{"formula": "Ba2SeICl", "sg": "P3m1", "xc": "r2SCAN+rVV10", "formation energy relative to the convex hull [meV/atom]": 127, "atomization energy per atom [eV per atom]": 4.38, "mass density [g cm⁻³]": 4.38, "formation energy with SOC [eV per atom]": -2.396}
{"formula": "beta-ZrI2", "case": "holes", "xc": "HSE06 + SOC", "thermoelectric power at 900 K and a carrier density of 1e+18 cm⁻³ [μV/K]": -36, "thermoelectric power at 900 K and a carrier density of 1e+19 cm⁻³ [μV/K]": 206, "thermoelectric power at 900 K and a carrier density of 1e+20 cm⁻³ [μV/K]": 318, "thermoelectric power at 900 K and a carrier density of 1e+21 cm⁻³ [μV/K]": 155}
{"formula": "ordered Mg0.8Hg0.2S", "sg": "#160", "case": "mercury-site lanthanum, growth conditions most conducive to defect formation", "xc": "r2SCAN with HSE06 band edges", "remark": "further charges may be stable", "defect formation energy with E_F halfway between the VBM and CBM [eV]": 1.39}
{"formula": "orthorhombic BaSi2", "case": "holes", "xc": "r2SCAN + SOC", "remark": "The undoped crystal's own electrons and holes change the coefficient by 10 μV/K or more up to 10¹⁸ per cm³ at 900 K, and the second set's often at heavier doping and lower temperature too. Those values hang on the gap, and on giving electrons and holes the same relaxation time. r2SCAN usually makes a gap too narrow. HSE06 gives these bands a gap of 1.28 eV", "max. power factor/τ (T = 300 K) [×10¹⁰ W/(m K² s)]": 5.9, "max. power factor/τ (T = 600 K) [×10¹⁰ W/(m K² s)]": 14, "max. power factor/τ (T = 900 K) [×10¹⁰ W/(m K² s)]": 18}
{"formula": "Ba3Zn4Ge2 (110) surface", "sg": "#12", "case": "thickness t = 16.5 Å", "xc": "PBEsol", "calculated band-gap energy [eV]": 0.00}
{"formula": "MgAg3In3", "sg": "#148", "xc": "HSE06", "density of states N(E) averaged over approximately E_F ± 0.4 eV [states/eV per atom]": 0.231}
{"formula": "SrCoAl4", "sg": "Cmcm", "xc": "r2SCAN", "mass density [g cm⁻³]": 3.78, "atomization energy per atom [eV per atom]": 3.72, "DOS at the Fermi level [per eV per atom]": 0.428}
{"formula": "Ga3AlBP5", "sg": "#160", "xc": "r2SCAN+SOC", "electron band mass [m_0]": 0.22}
{"formula": "RbAsPo2", "sg": "R-3m", "xc": "HSE06", "calculated band-gap energy [eV]": 0.39}
{"formula": "SrTi2O5", "sg": "#5", "xc": "r2SCAN", "elastic stiffness C44 [GPa]": 99.9, "elastic stiffness C55 [GPa]": 57.2, "elastic stiffness C66 [GPa]": 78.1, "elastic stiffness C15 [GPa]": 0.3, "elastic stiffness C25 [GPa]": -10.1, "elastic stiffness C35 [GPa]": -7.0}
{"formula": "Li3Ca2YbPb3", "sg": "P-6m2", "xc": "r2SCAN", "maximum ρλ over the transport axes [×10⁻¹⁶ Ω m²]": 111}
{"formula": "C7H18Br2N4OPdS", "sg": "#2", "xc": "r2SCAN+rVV10", "formation energy relative to the convex hull [meV/atom]": 240, "atomization energy per atom [eV per atom]": 3.98, "mass density [g cm⁻³]": 2.32}
{"formula": "V5Al8", "sg": "#8", "xc": "r2SCAN", "average V Bader charge [e]": 0.07, "average Al Bader charge [e]": -0.05}
{"formula": "Sc2TaC2H2", "sg": "#166", "xc": "r2SCAN", "mass density [g cm⁻³]": 6.71, "ΔE vs. competing phases [meV/atom]": -39, "atomization energy per atom [eV per atom]": 5.95, "DOS at the Fermi level [per eV per atom]": 0.26}
{"formula": "Cs6ZnFeO5", "sg": "Cm", "xc": "r2SCAN+U+rVV10", "atomic volume [A^3/atom]": 25.1}
{"formula": "Ba2Sr4TiO8", "sg": "I4/mmm", "xc": "r2SCAN", "median photon energy hν for optical transitions [eV]": 8.689}
{"formula": "Rb3Am(PO4)2", "sg": "#164", "xc": "r2SCAN", "Am-projected spin moment magnitude from a calculation with spin-orbit coupling [Bohr magnetons]": 5.25}
{"formula": "Hf3CoPd2Zn3", "sg": "#189", "xc": "r2SCAN", "interband ε_2 at 3 eV": 19, "interband ε_2 at 5 eV": 9.3}
{"formula": "ordered Zr0.75Ti0.25N (110) surface", "sg": "#221", "case": "a half-occupied layer of Zr2N2 termination above ZrTiN2", "xc": "r2SCAN", "WF [eV]": 2.22}
{"formula": "Ba2P2S6", "sg": "#14", "observed": "band gap 4.3 eV (powder, 295 K, UV-vis diffuse reflectance)", "xc": "HSE06", "calculated band-gap energy [eV]": 4.30}
{"formula": "Zr2Co2Pb", "sg": "#65", "xc": "r2SCAN", "maximum atomic magnetic moment μ_max [Bohr magnetons]": 1.25, "saturation magnetization [T]": 0.00, "magnitude of the spin polarisation P at the Fermi energy [%]": 0.00, "E(lowest non-FM order) − E(FM) [meV per magnetic atom]": -14}
{"formula": "V2Mn3", "sg": "#139", "xc": "r2SCAN", "remark": "metallic, and in good metals electrons carry most of the heat", "bulk-to-shear modulus ratio": 1.21, "speed of longitudinal sound waves [km/s]": 5.62, "shear sound velocity [km/s]": 3.52, "average acoustic velocity [km/s]": 3.88, "θ_Debye [K]": 482, "minimal lattice thermal conductivity (k_min) [W/mK]": 1.2}
{"formula": "KInW2O8", "sg": "#164", "xc": "r2SCAN", "position of the strongest infrared absorption band [cm^-1]": 855, "intensity of the strongest IR band [km/mol]": 4554, "infrared intensity sum [km/mol]": 7139, "highest polar LO phonon frequency [cm^-1]": 1009}
{"formula": "Al2TiO5", "sg": "#52", "xc": "r2SCAN", "net spin moment [μB/atom]": 0.00}